{"compound": "TaMoS4", "space_group": "Pmma", "method": "rVV10", "bulk modulus B0 [GPa]": 55}
{"compound": "Sr-åkermanite (Sr2MgSi2O7)", "method": "r²SCAN+rVV10", "bulk modulus B0 [GPa]": 97, "lab value": "bulk modulus = 107 GPa (high-pressure synchrotron X-ray diffraction)"}
{"compound": "HfZr2NiCu2In3", "space_group": "Amm2", "method": "r2SCAN", "bulk modulus B0 [GPa]": 128}
{"compound": "BeAl2HfN4", "space_group": "Pc", "method": "r2SCAN", "bulk modulus B0 [GPa]": 181}
{"compound": "Ca2SnGe2", "space_group": "P4/mbm", "method": "r2SCAN", "bulk modulus B0 [GPa]": 50}
{"compound": "Li2AlInSeS3", "space_group": "P1", "method": "PBEsol", "bulk modulus B0 [GPa]": 41}
{"compound": "PtAu3Zn8", "space_group": "Fmmm", "method": "r2SCAN", "bulk modulus B0 [GPa]": 73}
{"compound": "NiAuIn3", "space_group": "P2/m", "method": "MACE-MPA-0 (machine-learned potential)", "bulk modulus B0 [GPa]": 70}
{"compound": "3R-LiTiS2", "method": "r2SCAN", "bulk modulus B0 [GPa]": 66}
{"compound": "SrPdCuAl5", "space_group": "P4mm", "method": "r2SCAN", "bulk modulus B0 [GPa]": 81}
{"compound": "CaAu2Sn2", "space_group": "C2/m", "method": "r2SCAN", "bulk modulus B0 [GPa]": 71}
{"compound": "MoMn4Ir", "space_group": "F-43m", "method": "r2SCAN", "bulk modulus B0 [GPa]": 175}
{"compound": "Ba2SnS5", "space_group": "P21/c", "method": "r²SCAN+rVV10", "bulk modulus B0 [GPa]": 37}
{"compound": "Fe6Mn3PdNi2", "space_group": "P4/mmm", "method": "PBEsol", "remark": "doubtful", "bulk modulus B0 [GPa]": 196}
{"compound": "Nb4MoMn", "space_group": "P4/mmm", "method": "r2SCAN", "bulk modulus B0 [GPa]": 205}
{"compound": "Zr2Ta3Ge4", "space_group": "P21/c", "method": "r2SCAN", "bulk modulus B0 [GPa]": 174}